GaAlN2 (P3m1)
functional: r²SCAN
average static dielectric constant: 8.9
mean polar optical phonon energy: 101 meV
⟨ħω_ph⟩: 59 meV

tetragonal silver gallium sulfide
functional: r²SCAN
average static dielectric constant: 9.1
mean polar optical phonon energy: 38 meV
⟨ħω_ph⟩: 24 meV
experiment: static permittivity 8.41 (average over crystal directions)

Zn2SnSiAs4 (I-4)
functional: r²SCAN
average static dielectric constant: 14.1
mean polar optical phonon energy: 31 meV
⟨ħω_ph⟩: 23 meV

GaY3O6 (Cmc21)
functional: r²SCAN
average static dielectric constant: 13.2
mean polar optical phonon energy: 69 meV
⟨ħω_ph⟩: 42 meV